DFT results

Nb4O5 (space group P42/nmc, No. 137) by DFT-r2SCAN -> linear thermal expansion coefficient αa at 300 K 5.5 ppm/K, axial thermal expansivity (1/b)(db/dT) at 300 K 5.5 ppm/K, αc(300 K) 5.5 ppm/K
NiBe2 (space group Fd-3m, No. 227) by DFT-r2SCAN -> formation energy -0.30 eV per atom
Hf2IrAl3 (space group R-3m, No. 166) by DFT-PBEsol -> elastic stiffness constant C33 313.9 GPa, elastic stiffness constant C44 106.0 GPa, direction-averaged Drude plasma frequency 3.939 eV, ab-plane unscreened plasma frequency 3.722 eV, ωp ∥ c 4.340 eV, directionally averaged resistivity–mean free path product 14.41 10⁻¹⁶ Ω m²
apatite-type Ba2La3Si3O12F by DFT-HSE06 -> calculated band gap 6.68 eV
RhPt2Sn2 (space group P-3m1, No. 164) by DFT-HSE06 (remark: doubtful: the cell is unstable against strain in DFT) -> elastic stiffness constant C11 164.8 GPa, elastic stiffness constant C12 209.3 GPa, elastic stiffness constant C13 84.69 GPa, elastic stiffness constant C33 232.6 GPa, elastic stiffness constant C44 20.25 GPa
CaLa5Y6 (space group C2/m) by DFT-r2SCAN (remark: metallic, and in good metals electrons carry most of the heat) -> bulk/shear modulus ratio 1.55, longitudinal sound velocity vL 3.38 km/s, S-wave velocity VS 1.99 km/s, Debye-averaged speed of sound 2.21 km/s, Debye characteristic temperature 199 K, κ_min 0.38 W/(m K)
SrMg2SbAs (space group P-3m1, No. 164), configurationally random alloy by r2SCAN+rVV10 -> average Mg–Sb bond length 2.84 angstrom, average Mg–As bond length 2.71 angstrom
Nd2Zn6Ge3 (space group P-62m) by DFT-r2SCAN -> cell volume per atom 18.5 Å3/atom; vs experiment: volume 18.75 Å³/atom (diffraction)
Rb2CuBr3 (space group Pnma), S substituting for Br (site 1 of 3), 1 in 24 by DFT-PBEsol -> substitution energy 2.05 eV
α-Ti3AlC2 by HSE06 + spin-orbit coupling -> σa/τ (undoped, 300 K) 360 ×10¹⁸ per Ω m s, σa/τ (undoped, 600 K) 370 ×10¹⁸ per Ω m s, σa/τ (undoped, 900 K) 380 ×10¹⁸ per Ω m s
AuSiAs (space group C2) by r2SCAN + spin-orbit coupling (remark: The undoped crystal's own electrons and holes change the coefficient by 10 μV/K or more up to 10¹⁸ per cm³ at 600 K and up to 10¹⁹ at 900 K, and the second set's often at heavier doping and lower temperature too. Those values hang on the gap, and on giving electrons and holes the same relaxation time. r2SCAN usually makes a gap too narrow. HSE06 gives these bands a gap of 0.78 eV) -> Seebeck coefficient α without doping (third most conductive axis, T = 300 K) 353 μV/K, Seebeck coefficient α without doping (third most conductive axis, T = 600 K) -432 μV/K, Seebeck coefficient α without doping (third most conductive axis, T = 900 K) -274 μV/K
C40 NbSi2 by DFT-r2SCAN -> linear thermal expansion coefficient αa at 300 K 7.4 ppm/K, axial thermal expansivity (1/b)(db/dT) at 300 K 7.4 ppm/K, αc(300 K) 7.3 ppm/K; vs experiment: linear thermal expansion coefficient 8.4 10⁻⁶/K (298 K), linear thermal expansion coefficient 8.4 10⁻⁶/K (hexagonal)
K2H7P3O9 (space group P-1, No. 2), holes in the valence band by HSE06 + spin-orbit coupling (remark: The holes are so heavy that they may hop rather than move in bands, which the calculation assumes) -> maximum S²σ/τ at 300 K 6.6 ×10¹⁰ W/(m K² s), maximum S²σ/τ at 600 K 6.1 ×10¹⁰ W/(m K² s), maximum S²σ/τ at 900 K 5.5 ×10¹⁰ W/(m K² s)
Al2CTe (space group I-42d, No. 122), holes in the valence band by HSE06 + spin-orbit coupling -> Seebeck coefficient S at T = 600 K and doping concentration 1e+18 cm⁻³ 696 μV/K, Seebeck coefficient S at T = 600 K and doping concentration 1e+19 cm⁻³ 498 μV/K, Seebeck coefficient S at T = 600 K and doping concentration 1e+20 cm⁻³ 308 μV/K, Seebeck coefficient S at T = 600 K and doping concentration 1e+21 cm⁻³ 138 μV/K
pyrite-type ZnSe2 (space group Pa-3, No. 205) by r2SCAN+rVV10 -> formation energy -0.45 eV per atom
CuNi2O4 (space group C2/m), (001) surface by DFT-r2SCAN -> electron work function 5.96 eV
orthorhombic Sr2Si (space group Pnma, No. 62) by DFT-r2SCAN -> formation energy -0.46 eV per atom; vs experiment: formation enthalpy -119.1 kJ/mol (powder, 298 K, Knudsen effusion mass spectrometry and weight loss)
Fe2Co (space group I4/mmm, No. 139) by HISS (remark: without LO-TO splitting) -> top zone-centre optical mode 328 1/cm
La2Mo2N5 (space group P4/mmm, No. 123) by DFT-r2SCAN -> B0 201 GPa
ZnVO(SeO3)2 (space group P21/c, No. 14) by r2SCAN+U -> B0 39 GPa
MgCo3B2 (space group P6422, No. 181) by DFT-r2SCAN -> formation energy -0.20 eV per atom
Cu2MgRh4S8 (space group R-3m, No. 166), electrons as charge carriers by HSE06 + spin-orbit coupling -> Seebeck coefficient S at T = 900 K and doping concentration 1e+18 cm⁻³ -500 μV/K, Seebeck coefficient S at T = 900 K and doping concentration 1e+19 cm⁻³ -440 μV/K, Seebeck coefficient S at T = 900 K and doping concentration 1e+20 cm⁻³ -251 μV/K, Seebeck coefficient S at T = 900 K and doping concentration 1e+21 cm⁻³ -88 μV/K
Ti6ZnGa2 (space group C2/m, No. 12) by DFT-r2SCAN -> orbital-resolved DOS at EF for Ti 3d (eV⁻¹ per Ti atom) 0.94, orbital-resolved DOS at EF for Zn 3d (eV⁻¹ per Zn atom) 0.010, orbital-resolved DOS at EF for Ga 4s (eV⁻¹ per Ga atom) 0.013, orbital-resolved DOS at EF for Ga 4p (eV⁻¹ per Ga atom) 0.21
InTe (space group P-6m2) by r2SCAN + spin-orbit coupling -> spin-orbit-induced spin splitting in the valence band 0.00 meV, spin-orbit-induced spin splitting in the conduction band 0.00 meV
BaS(100) with a ZrGeO4(001) overlayer by r2SCAN+rVV10 -> interfacial work of separation 0.716 J/m2, shortest interatomic distance across the interface 2.18 angstrom, dipole potential step across the interface 1.40 eV
BaSr2CuF8 (space group P-1, No. 2), at 300 K by DFT-r2SCAN -> lattice thermal conductivity κL of an individual 100 nm crystallite along the a axis 1.3 W/(m K), phonon thermal conductivity in the b direction inside one 100 nm grain 1.2 W/(m K), κL along c in a single 100 nm grain 1.1 W/(m K)
BeGeAs2 (space group I-42d, No. 122), temperature: 300, mass of: Be, mass: 112.4 by Boltzmann equation in r2SCAN+rVV10, with Be's mass set to 112.4 -> κl,avg (300 K, BTE, r2SCAN, mass of one element modified) 28.92 W/(m K), r2SCAN Boltzmann-transport lattice thermal conductivity κl along the best-conducting direction at 300 K after mass substitution on one element 29.35 W/(m K), κ_lat along the lowest-conductivity axis (T = 300 K, BTE, r²SCAN, mass of one atomic species changed) 28.07 W/(m K), lattice thermal conductivity anisotropy κ_max/κ_min at 300 K with one element's mass changed (BTE, r2SCAN) 1.05, orientationally averaged lattice thermal conductivity κl at 300 K with monoisotopic elements and mass substitution on one species (Peierls–Boltzmann equation, r2SCAN) 29.32 W/(m K), mean relative phonon linewidth at 300 K (BTE, r2SCAN, one element's mass changed) 0.51 %
Ba4LaZr3O12 (space group Im-3m) by DFT-r2SCAN -> dNN(Zr–O) 2.02 angstrom, dNN(La–O) 2.28 angstrom, dNN(Ba–O) 3.04 angstrom
InGaNAs(010) (space group Cm, No. 8), 7.4 Å film by rev-vdW-DF2 -> valence band maximum below the vacuum level 4.69 eV
KBa3Ce3PaAs8 (space group R-3m, No. 166) by DFT-r2SCAN -> formation energy -1.37 eV per atom
rock-salt AlN, at 10 GPa by MEAM (force field) -> cell volume per atom 8.3 Å3/atom; vs experiment: AlN (P63mc) at ambient pressure: volume 10.43 Å³/atom (diffraction)
AgGa3(110) (space group Pm-3m, No. 221) by DFT-r2SCAN -> surface energy γ 0.40 J/m2